Computed values

Compound	Symmetry	Case	Theory	Remark	Result	experiment
K2NiZr2F12·6H2O	P21/c, no. 14	-	r²SCAN+U	-	opposite-spin valence band edge below the VBM 0.28 eV; E_CBM(opposite spin) − E_CBM 0.48 eV	-
rock-salt barium telluride	Fm-3m, no. 225	tellurium self-interstitial (Te_i), at the allowed chemical potentials that minimize its formation energy	r²SCAN+rVV10 with HSE06 band edges	-	formation energy at the VBM for charge state +2 1.13 eV; formation energy at the VBM for charge state +1 1.40 eV; formation energy at the VBM for charge state 0 1.69 eV; formation energy at the VBM for charge state -1 4.25 eV; formation energy at the VBM for charge state -2 6.46 eV	-
4H-silicon carbide	-	hydrogen-oxygen pair (H_i–O_i)	DFT-r2SCAN	at or just beyond a band edge in HSE06	transition level (-/3-) above E_v 2.75 eV	-
AgAuScY	P4mm, no. 99	(110)-oriented surface, slab thickness = 4.9 Å	DFT-PBEsol	-	workfunction 3.4 eV	-
HfMoS3Te	P3m1	+1.6% biaxial strain in the (0001) plane	rev-vdW-DF2	-	lowest ω_opt(Γ) (< 0 if imaginary) 34.37 1/cm	-
AlOF (aluminum oxyfluoride)	Pnma, no. 62	-	DFT-r2SCAN	-	√⟨u²⟩ per Cartesian component for Al at 298 K 0.066 Å; √⟨u²⟩ per Cartesian component for O at 298 K 0.071 Å; √⟨u²⟩ per Cartesian component for F at 298 K 0.088 Å	-
glassy ZrSiO4	-	germanium atom occupying a silicon site (GeSi)	DFT-HSE06	this method missed its lab check; a learned potential made the glass; often inside a band	σ of the vertical level E − E_V over sites, q = -1 → -2 0.51 eV	-
AuRbSe2	Cmcm, no. 63	-	r²SCAN+rVV10 shifted to the HSE06 gap	-	refractive index at 589 nm for light polarized along a 1.79; index of refraction for b-polarized light (589 nm) 2.74; index of refraction for c-polarized light (589 nm) 3.46	-
CoCuS4	P2/m, no. 10	-	DFT-r2SCAN	-	ΔE_f -0.3 eV atom⁻¹	-
Zn2K2Si8O19	C2, no. 5	-	DFT-r2SCAN	signs depend on the cell's orientation	e14 component of the piezoelectric stress tensor -0.08 C/m²; e16 component of the piezoelectric stress tensor -0.02 C/m²; e21 component of the piezoelectric stress tensor -0.01 C/m²; e22 component of the piezoelectric stress tensor -0.29 C/m²; e23 component of the piezoelectric stress tensor -0.04 C/m²; e25 component of the piezoelectric stress tensor -0.17 C/m²	-
BeSiAsP	Cc	O on As's site, in the growth that favours it most	r²SCAN with HSE06 band edges	-	formation energy at the VBM for charge state +1 2.39 eV; formation energy at the VBM for charge state 0 3.57 eV; formation energy at the VBM for charge state -1 4.85 eV	-
PtRhTiMg	F-43m, no. 216	-	DFT-r2SCAN	-	absorption cross section per particle volume (C_abs/V) for a small sphere immersed in water, 400 to 700 nm 13 μm²/μm³; absorption cross section per particle volume (C_abs/V) for a small sphere immersed in water, 700 to 1350 nm 7.1 μm²/μm³	-
Ti2DyLaO5S2	C2/m, no. 12	-	DFT-r2SCAN	-	ΔE_f -3.2 eV atom⁻¹	-
WVCrO6	P-31c, no. 163	-	r²SCAN+U shifted to the HSE06 gap	-	calculated absorption onset relative to the band gap 0.24 eV; direct absorption onset at α = 10 μm⁻¹ 3.36 eV; direct optical absorption coefficient α at λ = 589 nm 0.00 per μm; maximum theoretical PV efficiency for a 0.5-micrometer-thick absorber (direct absorption only) 13.7 %	-
InPb2RbCl8	P2/m, no. 10	-	r²SCAN+rVV10	-	V_zz at the In nucleus 2.68 ×10²¹ V/m²; EFG asymmetry (In) 0.29; absolute value of the nuclear quadrupole coupling constant of indium 50.1 MHz; In NQR frequency ν_NQR (highest line) 8.29 MHz	-
C6H8AgBrN2	P21/c, no. 14	-	r²SCAN+rVV10	-	electron effective mass m_e* at 5° to [10−1] 3.7 m₀; b-axis electron effective mass 4.0 m₀; conduction-band effective mass 23° off the bc-plane normal 9.9 m₀	-
ordered BiSb1.5P1.5	P-1, no. 2	-	r²SCAN+rVV10	-	density ρ 6.35 g/cm^3; formation energy ΔE_cp relative to the most competing phases 42 meV/atom; crystal binding energy relative to isolated atoms 2.98 eV atom⁻¹; density of states at the Fermi energy 0.08 per eV per atom	-
ordered Cs0.5K0.25Rb0.25AuSe	Imm2, no. 44	+2% uniaxial strain parallel to [100]	DFT-PBEsol	-	mean atomic volume 34 A^3/atom	-
PtGeTe	Pmn21, no. 31	-	DFT-r2SCAN	-	V_zz at the Ge nucleus 12.3 ×10²¹ V/m²; EFG asymmetry (Ge) 0.33; absolute value of the nuclear quadrupole coupling constant of germanium 58.3 MHz; Ge NQR frequency ν_NQR (highest line) 9.63 MHz; V_zz at the Te nucleus 12.3 ×10²¹ V/m²; EFG asymmetry (Te) 0.92	-
C28H29NO5	P1, no. 1	-	r²SCAN+rVV10 shifted to the HSE06 gap	-	direct absorption onset at α = 1 μm⁻¹ 4.35 eV; calculated absorption onset relative to the band gap 0.07 eV; direct absorption onset at α = 10 μm⁻¹ 4.35 eV; direct optical absorption coefficient α at λ = 589 nm 0.00 per μm; maximum theoretical PV efficiency for a 0.5-micrometer-thick absorber (direct absorption only) 0.0 %	-
SrPdO3	C2/m	-	r²SCAN+D3(BJ)-ATM	-	static dielectric constant 16	-
MnZrF6 (manganese hexafluorozirconate)	R-3, no. 148	-	r²SCAN+U	-	modulus of elasticity in shear 15.3 GPa; elastic modulus 26.9 GPa; transverse contraction ratio -0.12; density ρ 3.28 g/cm^3; bulk modulus B 4.0 GPa; A^U 6.5	density = 3.18 g/cm³ (hexagonal, LiSbF6 type, X-ray density)
Zr6C2N	P-31m, no. 162	-	DFT-r2SCAN	-	mean atoms-in-molecules (AIM) charge on Zr 1.07 e; mean atoms-in-molecules (AIM) charge on C -2.23 e; mean atoms-in-molecules (AIM) charge on N -1.94 e	-
CuF2 (copper(II) fluoride)	Cmmm, no. 65	-	r²SCAN shifted to the HSE06 gap	-	direct absorption onset at α = 1 μm⁻¹ 4.74 eV; calculated absorption onset relative to the band gap 0.20 eV; direct absorption onset at α = 10 μm⁻¹ 4.86 eV; direct optical absorption coefficient α at λ = 589 nm 0.00 per μm; maximum theoretical PV efficiency for a 0.5-micrometer-thick absorber (direct absorption only) 0.0 %	-
LiNb3O8 (lithium triniobate)	P21/c, no. 14	negative charge carriers (e⁻)	r²SCAN with spin–orbit coupling	The electrons are so heavy that they may hop rather than move in bands, which the calculation assumes	maximum PF/τ at 300 K 6.4 ×10¹⁰ W/(m K² s); maximum PF/τ at 600 K 8.4 ×10¹⁰ W/(m K² s)	-
Y2NiGeO6	P21/c	-	r²SCAN+U	-	calculated bandgap 3.8 eV	-
brownmillerite Sr2In2O5	Ima2	Ti substituting for In (6-fold site), 1 in 8	SevenNet-0 (machine-learned potential)	-	substitution energy E_sub -5.0 eV	-
ordered YTe0.5S0.5	R3m, no. 160	(11-20)-oriented surface, slab thickness = 7.9 Å	WC	-	near-Fermi-level density of states (DOS, window half-width ≈ 0.2 eV) 0.719 states/eV per atom	-
Ca2SrSe3	P-3m1, no. 164	-	r²SCAN+rVV10	-	u_rms of Sr along c at 298 K 0.094 Å; r.m.s. amplitude of thermal vibration of Sr transverse to the c-axis at T = 298 K 0.090 Å; u_rms of Ca along c at 298 K 0.095 Å; r.m.s. amplitude of thermal vibration of Ca transverse to the c-axis at T = 298 K 0.095 Å; u_rms of Se along c at 298 K 0.091 Å; r.m.s. amplitude of thermal vibration of Se transverse to the c-axis at T = 298 K 0.091 Å	-
InTaP2O12S	Cc, no. 9	tin atom occupying an indium lattice site (SnIn)	r²SCAN with HSE06 band edges	-	unpaired-electron count n_unp at a net charge of +1 0.00; unpaired-electron count n_unp at a net charge of 0 1; unpaired-electron count n_unp at a net charge of -1 0.00	-
ScMg2Ge	P4/mmm	-	DFT-r2SCAN	-	absorption cross section per particle volume (C_abs/V) for a small sphere immersed in water, 400 to 700 nm 13 μm²/μm³; absorption cross section per particle volume (C_abs/V) for a small sphere immersed in water, 700 to 1350 nm 6.5 μm²/μm³	-
WSb2O6	Fmm2	-	r²SCAN+rVV10	-	mean atomic volume 14 A^3/atom	WSb2O6 (P-1): volume = 14.04 Å³/atom (295 K, diffraction)